Compound  Symmetry  System  Functional  G0W0 quasiparticle band gap with an HSE06 starting point [eV]  Minimum spin-conserving direct band gap (HSE06+G0W0) [eV]  Spin splitting of the conduction band edge (HSE06+G0W0) [eV]  VBM spin splitting (G0W0, HSE06 starting point) [eV]  measured
mercury nickel titanium oxide (HgNiTi$_2$O$_6$)  #148  start: HSE06  G0W0@HSE06  3.93  4.12  0.00  0.05  -
ilmenite-type NiMnO3  R-3  start: HSE06  G0W0@HSE06  3.47  3.55  0.26  0.09  NiMnO3 (rhombohedral, R-3): band gap = 2.2 eV (nanostructure, UV-visible absorption)